r²SCAN gives PbHfSi2O7 (C2) a Pb 6s PDOS per atom integrated over occupied states of 1.9, a mean energy of the filled lead 6s states measured from the valence band edge of -4.86 eV, a Pb 6p PDOS per atom integrated over occupied states of 0.8, a mean energy of the filled lead 6p states measured from the valence band edge of -3.68 eV, a Hf 5d PDOS per atom integrated over occupied states of 1.7 and a mean energy of the filled hafnium 5d states measured from the valence band edge of -4.13 eV. HSE06 predicts that Sr3AsN (Pnma) has a theoretical smallest direct gap of 1.60 eV and a theoretical band gap including spin-orbit coupling of 1.60 eV. HSE06 predicts that Rb3ReF8 (P63mc) has a theoretical smallest direct gap of 4.13 eV. r²SCAN+rVV10 gives P63/mmc MnAs(10-10) on P42/mnm MgF2(100) a shortest interatomic distance across the interface of 2.77 Å and an interface dipole potential step ΔV of -0.16 eV. r²SCAN+rVV10 shifted to the HSE06 gap gives Sr2AlGeAs (P21/m) a theoretical onset energy in excess of the band gap E<sub>g</sub> of 0.57 eV, an optical absorption edge at 10 μm⁻¹ (direct transitions only) of 1.32 eV, a direct absorption coefficient at 589 nm of 34 per μm and a limiting efficiency of a 0.5-micrometre-thick solar cell based on the direct absorption spectrum of 12.2 %. r²SCAN predicts that FeCoRh<sub>6</sub> (P4/mmm) has a G-modulus of 119 GPa, a modulus of elasticity of 309 GPa, a Poisson ratio of 0.29, a mass per unit volume of 11.3 g/cm³, a K of 248 GPa and an A^U of 0.91. r²SCAN predicts that BaPr<sub>2</sub>CoS<sub>5</sub> (I4/mcm) (remark: without LO-TO splitting) has an ω<sub>max</sub>(Γ) of 383 1/cm. r²SCAN+U+rVV10 predicts that Mn<sub>3</sub>Cl<sub>7</sub>F (Cm) has a total magnetic moment per atom of 1.18 Bohr magnetons per atom. r²SCAN+rVV10 gives Y<sub>2</sub>BiSbTe<sub>2</sub> (P4/nmm) a compression modulus of 65 GPa. r²SCAN + SOC gives SrRh<sub>2</sub>Ga<sub>2</sub> (Fddd) (remark: The undoped crystal's own electrons and holes change the coefficient by 10 μV/K or more up to 10¹⁹ per cm³ at 300 K, up to 10²⁰ at 600 K and up to 10²¹ at 900 K, and the second set's often at heavier doping and lower temperature too. Those values, of which some even have their sign reversed, hang on the gap, and on giving electrons and holes the same relaxation time. HSE06 gives these bands a gap of 0.05 eV) a Seebeck coefficient α at room temperature without doping of -77 μV K⁻¹, a Seebeck coefficient α at 600 K without doping of -38 μV K⁻¹ and a Seebeck coefficient α at 900 K without doping of -30 μV K⁻¹. r²SCAN predicts that NaGe2N3 (Cmc21) (remark: signs depend on the cell's orientation) has an ionic part of the EO coefficient r<sub>13</sub> of 0.08 pm/V, an ionic part of the EO coefficient r<sub>23</sub> of -0.29 pm/V, an ionic part of the EO coefficient r<sub>33</sub> of -0.27 pm/V, an ionic part of the EO coefficient r<sub>51</sub> of 0.24 pm/V and an ionic part of the EO coefficient r<sub>42</sub> of 0.05 pm/V. r²SCAN+rVV10 gives KTlO (C2/m) (at 300 K) a median v<sub>g</sub> of heat-carrying phonons along the direction of lowest κ of 1.1 km s⁻¹ and a median phonon lifetime (heat-carrying modes, minimum-κ direction) of 39 ps. r²SCAN gives inverse perovskite Sc<sub>3</sub>InN a mean α<sub>L</sub> (1000 K) of 10.2 10⁻⁶/K and a mean α<sub>L</sub> (1300 K) of 10.4 10⁻⁶/K. r²SCAN predicts that Sc<sub>3</sub>NiRh<sub>2</sub>Sn<sub>3</sub> (P-62m) has a G-modulus of 59.2 GPa, a modulus of elasticity of 154 GPa, a Poisson ratio of 0.30, a mass per unit volume of 7.68 g/cm³, a K of 123 GPa and an A^U of 0.41. r²SCAN with HSE06 band edges gives Nb vacancy in fergusonite YNbO4 (C2/c) a (3+/2+) defect level below the bottom of the conduction band of 4.81 eV, a (2+/0) defect level above the top of the valence band of 1.32 eV, a (2+/0) defect level below the bottom of the conduction band of 3.92 eV, a (0/-) defect level above the top of the valence band of 2.20 eV and a (0/-) defect level below the bottom of the conduction band of 3.04 eV. HSE06 gives a pair made of In substituting for Sn and N substituting for O (In<sub>Sn</sub>–N<sub>O</sub>) in rutile SnO<sub>2</sub> an E<sub>bind</sub> (isolated defects minus complex) for E<sub>F</sub> at midgap of 0.10 eV, an E<sub>bind</sub> (isolated defects minus complex) for E<sub>F</sub> at the CBM of -0.46 eV and an E<sub>bind</sub> (isolated defects minus complex) for neutral pair from neutral constituents of 0.63 eV. r²SCAN predicts that LaAgSn (P6<sub>3</sub>/mmc) has an electric field gradient (EFG) V<sub>zz</sub> at lanthanum nuclei of -0.48 ×10²¹ V/m², an asymmetry parameter η of the La EFG tensor of 0.00, a magnitude of e²qQ/h at the La site of 2.39 MHz, a highest nuclear quadrupole resonance frequency of lanthanum of 0.512 MHz, an electric field gradient (EFG) V<sub>zz</sub> at silver nuclei of 13.8 ×10²¹ V/m² and an asymmetry parameter η of the Ag EFG tensor of 0.00. r²SCAN+rVV10 predicts that GaS (P-62c) has a cell volume per atom of 22.3 Å³/atom. Measurements on GaS (P63/mmc) find a volume of 21.57 Å³/atom (diffraction). r²SCAN predicts that LiPbYS<sub>3</sub> (C2/m) has an E(VB) − E(VB−1) of 0.50 eV. r²SCAN+U gives K3PuI6 (P21/c) a mean net atomic charge of K from Bader analysis of 0.85 e, a mean net atomic charge of Pu from Bader analysis of 1.81 e and a mean net atomic charge of I from Bader analysis of -0.73 e. r²SCAN predicts that Fe<sub>3</sub>Ir (R-3m) has a L* value of 80, a CIELAB a* of 2, a CIELAB yellow-blue coordinate b* of 4 and a chroma (C*<sub>ab</sub>) of 5. r²SCAN+rVV10 predicts that C<sub>13</sub>H<sub>14</sub>ClN<sub>3</sub>O<sub>3</sub> (P-1) has a closest H–N contact distance of 1.02 Å, a closest H–O contact distance of 1.03 Å, a closest C–H contact distance of 1.08 Å, a closest C–O contact distance of 1.23 Å, a closest C–N contact distance of 1.31 Å and a first-neighbor distance r(C–C) of 1.38 Å. r²SCAN gives SrSi<sub>7</sub>N<sub>10</sub> (Pc) (remark: signs depend on the cell's orientation) a r<sub>33</sub>^el of -0.01 pm/V, a r<sub>13</sub>^el of 0.22 pm/V, a r<sub>31</sub>^el of 0.16 pm/V, a r<sub>11</sub>^el of 0.07 pm/V, a r<sub>23</sub>^el of -0.05 pm/V and a r<sub>21</sub>^el of -0.17 pm/V. r²SCAN gives HfTi<sub>2</sub>GeO<sub>8</sub> (Cmmm) an E<sub>form</sub> of -3.01 eV per atom.